1. Ti2FeAuCo2Al2 (space group P-4m2): SevenNet-l3i5 (machine-learned potential) (remark: doubtful: it relaxed to a cell whose proportions differ from the given one's by over 8%) volume per atom 13.3 Å³/atom
2. monoclinic Cu₂ZnGeTeS₃ (space group Cm): r2SCAN meta-GGA volume per atom 20.5 Å³/atom
3. Ca2Ta3NbRu6 (space group I4mm): HSE12s volume per atom 17.0 Å³/atom
4. tetragonal FeNi₂ZnN (space group P4/mmm): r2SCAN meta-GGA volume per atom 10.6 Å³/atom
5. wurtzite MgTe (space group P63mc), -1.5% biaxial strain in the (0001) plane: HSE06 hybrid DFT volume per atom 33.1 Å³/atom [lab value: unstrained MgTe (P63mc): volume = 32.42 Å³/atom (diffraction)]
6. La8GaGe5 (space group I-4): r2SCAN meta-GGA volume per atom 29.6 Å³/atom
7. V3ICl7 (space group P3m1): r2SCAN+U+rVV10 volume per atom 25.0 Å³/atom
8. monoclinic Rb₃PmAc₂Se₆ (space group C2/m): r2SCAN+rVV10 volume per atom 34.5 Å³/atom
9. orthorhombic Rh₂₁Ni₂Pt (space group Immm): GGA-PBEsol volume per atom 13.4 Å³/atom
10. monoclinic Ag₃ScZrTe₅ (space group P2₁/m): r2SCAN+rVV10 volume per atom 26.3 Å³/atom
11. monoclinic Na₂Cu(NO₃)₄ (space group P2₁/c): r2SCAN meta-GGA volume per atom 12.7 Å³/atom
12. hexagonal MgMo₄AlC₂ (space group P6̄m2): HSE06 hybrid DFT volume per atom 13.6 Å³/atom
13. monoclinic Zn₂Sn₃O₈ (space group C2/m): MACE-MPA-0 (machine-learned potential) volume per atom 12.9 Å³/atom
14. monoclinic Na₄H₂O₂BrCl (space group Pm), ε_[010] = -2%, uniaxial: DFT-LDA volume per atom 14.5 Å³/atom
15. monoclinic Cu₁₁Zn₃GeS₁₅ (space group Cm): r2SCAN meta-GGA volume per atom 17.9 Å³/atom
16. tetragonal SrAgAsS₄ (space group I4̄): r2SCAN meta-GGA volume per atom 28.8 Å³/atom
17. cubic LiTaPtZn (space group F4̄3m): HSE06 hybrid DFT volume per atom 14.4 Å³/atom
18. trigonal Sc₂Zn₂O₅ (space group P3̄m1): SevenNet-l3i5 (machine-learned potential) volume per atom 11.8 Å³/atom
19. triclinic HgGa₂Te₃Se (space group P1): r2SCAN+rVV10 volume per atom 30.3 Å³/atom
20. orthorhombic TcCu₄₉Ge₆ (space group Pmm2): r2SCAN meta-GGA volume per atom 11.9 Å³/atom
21. rhombohedral MgZnS₂ (space group R3m), biaxial ε∥ = -3%, (0001) plane: TM volume per atom 20.0 Å³/atom
22. rhombohedral tungsten tetraboride (WB₄) (space group R3̄m): r2SCAN+rVV10 volume per atom 8.2 Å³/atom [lab value: WB4 (P63/mmc): volume = 7.42 Å³/atom (diffraction)]
23. hexagonal LaAgIn (space group P6̄m2): r2SCAN meta-GGA volume per atom 26.6 Å³/atom
24. triclinic Fe₃VSb₂(PO₄)₆ (space group P1): r2SCAN+U volume per atom 13.2 Å³/atom
25. trigonal In₂Bi₂Se₅ (space group P3̄m1), biaxial ε∥ = -4.5%, (0001) plane: HSE06+D3(BJ) volume per atom 24.6 Å³/atom
26. trigonal NiHfTe₄ (space group P3̄m1): r2SCAN+rVV10 volume per atom 26.5 Å³/atom
27. rhombohedral CsRbK₂ZnAs₂ (space group R3m): PBEsol+U volume per atom 39.0 Å³/atom
28. wurtzite-stannite copper cadmium germanium sulfide: r2SCAN meta-GGA volume per atom 19.8 Å³/atom [lab value: volume = 19.85 Å³/atom (diffraction)]
29. monoclinic C₁₆H₁₈O₂ (space group C2/c): r2SCAN+rVV10 volume per atom 8.8 Å³/atom
30. 4H-zinc sulfide: r2SCAN meta-GGA volume per atom 19.6 Å³/atom [lab value: volume = 19.81 Å³/atom (4-layer polytype, diffraction)]
31. tetragonal Y₂RhGe₂ (space group P4/mbm): r2SCAN meta-GGA volume per atom 20.0 Å³/atom
32. triclinic C₂₁H₂₈N₂O₆ (space group P1): r2SCAN+rVV10 volume per atom 8.5 Å³/atom